Experimental results

When HoTl3 (ordered Cu3Au type, Pm-3m, 4 atoms per cell) is measured, the cell volume is 102 Å³.

Researchers measured ErS (NaCl type, Fm-3m, Z = 4, 298 K) and found that its cell volume is 159 Å³.

Researchers measured CsNiF3 (9R, R-3m, hexagonal axes, Z = 9, X-ray diffraction) and found that its cell volume is 731 Å³.

When Mn2O3 (bixbyite, Ia-3, Z = 16, 298 K, X-ray diffraction) is measured, the cell volume is 834 Å³.

When C16H10HgN4S4 (C2, 70 atoms per cell, 105 K, diffraction) is measured, the cell volume is 876 Å³.

When LaOCl (P4/nmm, Z = 2, 298 K) is measured, the cell volume is 117 Å³.

Researchers measured KNa2FeO3 (Pnma, 28 atoms per cell, diffraction) and found that its cell volume is 411 Å³.

Researchers measured SrIn2S4 (Fddd, Z = 32, diffraction) and found that its cell volume is 5750 Å³.

Researchers measured ThIr5 (P6/mmm, 6 atoms per cell, diffraction) and found that its cell volume is 106 Å³.

When GdCo12B6 (SrNi12B6 type, R-3m, hexagonal axes, Z = 3, 298 K) is measured, the cell volume is 577 Å³.

Researchers measured Eu (Im-3m, 2 atoms per cell, 5 K, diffraction) and found that its cell volume is 94 Å³.

When SrAl12O19 (hexagonal, P63/mmc, Z = 2) is measured, the cell volume is 588 Å³.